Simulation summary

CaF2-type Al2Pt by MACE-MPA-0 (machine-learned potential) → modulus of rigidity (Hill average) 36.96 GPa, Hill-averaged Young's modulus 100.3 GPa, c11 152.6 GPa, c12 99.71 GPa, c44 46.23 GPa, Poisson's ratio (Voigt–Reuss–Hill average) 0.357
intermetallic Ti2Cu3Ag3 in Pmm2, orthorhombic, 1 + 1 superlattice by EAM (force field) → modulus of rigidity (Hill average) 32.96 GPa, Hill-averaged Young's modulus 90.58 GPa, ω_max(Γ) of the simulation cell 257.1 cm⁻¹, Poisson's ratio (Voigt–Reuss–Hill average) 0.374, polycrystalline longitudinal sound velocity 4.511 km/s, aggregate shear-wave velocity V_S 2.024 km/s
intermetallic Pt2Pd3 in I4/mmm, tetragonal by EAM (force field) → modulus of rigidity (Hill average) 62.20 GPa, Hill-averaged Young's modulus 172.5 GPa, c11 355.8 GPa, c12 184.7 GPa, c13 225.1 GPa, c33 299.0 GPa
V3NbAs4Te4 in C2, monoclinic by PET-OMat-S (machine-learned potential) → modulus of rigidity (Hill average) 63.35 GPa, Hill-averaged Young's modulus 151.8 GPa, ω_max(Γ) of the simulation cell 280.0 cm⁻¹, enthalpy of mixing ΔH_mix from the Immm end members NbAsTe and VAsTe 7.329 meV atom⁻¹, Poisson's ratio (Voigt–Reuss–Hill average) 0.198, polycrystalline longitudinal sound velocity 4.757 km/s
rubidium thallium barium chloride (RbTlBa2Cl6) in R3, rhombohedral by PET-OMAD-S (machine-learned potential) → modulus of rigidity (Hill average) 6.87 GPa, Hill-averaged Young's modulus 18.23 GPa, c11 30.88 GPa, c12 19.29 GPa, c13 11.82 GPa, c33 19.17 GPa
intermetallic LiTiPdGa in F-43m, cubic by PET-OMAD-S (machine-learned potential) → modulus of rigidity (Hill average) 50.26 GPa, Hill-averaged Young's modulus 132.3 GPa, c11 146.3 GPa, c12 106.2 GPa, c44 91.42 GPa, Poisson's ratio (Voigt–Reuss–Hill average) 0.316
intermetallic SrCa2Zn2 in Cmmm, orthorhombic by PET-OMAD-S (machine-learned potential) → modulus of rigidity (Hill average) 12.52 GPa, Hill-averaged Young's modulus 31.93 GPa, Poisson's ratio (Voigt–Reuss–Hill average) 0.275, polycrystalline longitudinal sound velocity 3.527 km/s, aggregate shear-wave velocity V_S 1.964 km/s, Debye temperature Θ_D from the average sound velocity 208.3 K
tin zirconium vanadium sulfide (SnZrVS6) in P3m1, trigonal by PET-OMat-S+D3(BJ) (machine-learned potential) → modulus of rigidity (Hill average) 24.63 GPa, Hill-averaged Young's modulus 61.18 GPa, c11 120.0 GPa, c12 34.35 GPa, c13 13.31 GPa, c33 43.78 GPa
intermetallic TiCu5 in Cmmm, orthorhombic by MACE-MPA-0 (machine-learned potential) → modulus of rigidity (Hill average) 42.09 GPa, Hill-averaged Young's modulus 113.8 GPa, Poisson's ratio (Voigt–Reuss–Hill average) 0.351, polycrystalline longitudinal sound velocity 4.832 km/s, aggregate shear-wave velocity V_S 2.312 km/s, Debye temperature Θ_D from the average sound velocity 330.5 K
calcium zinc chloride (CaZnCl4) in I4_1/a, tetragonal by PET-MAD-S 1.6 (machine-learned potential) → modulus of rigidity (Hill average) 16.22 GPa, Hill-averaged Young's modulus 43.21 GPa, c11 76.47 GPa, c12 34.20 GPa, c13 28.26 GPa, c33 56.36 GPa
CuZnInSe3 in Cm by MACE-MPA-0 (machine-learned potential) → modulus of rigidity (Hill average) 19.63 GPa, Hill-averaged Young's modulus 52.15 GPa, Poisson's ratio (Voigt–Reuss–Hill average) 0.328, polycrystalline longitudinal sound velocity 3.785 km/s, aggregate shear-wave velocity V_S 1.915 km/s, Debye temperature Θ_D from the average sound velocity 219.0 K; vs experimental value: CuZnInSe3 (alloy, F-43m): Debye temperature 223 K (calorimetric, fit of Cp/T against T² below 6 K)
AlB2As2Sb in Imm2, orthorhombic by PET-OMAD-S (machine-learned potential) → modulus of rigidity (Hill average) 58.63 GPa, Hill-averaged Young's modulus 145.7 GPa, Poisson's ratio (Voigt–Reuss–Hill average) 0.243, empirically predicted hardness H_V 8.853 GPa, polycrystalline longitudinal sound velocity 5.861 km/s, aggregate shear-wave velocity V_S 3.417 km/s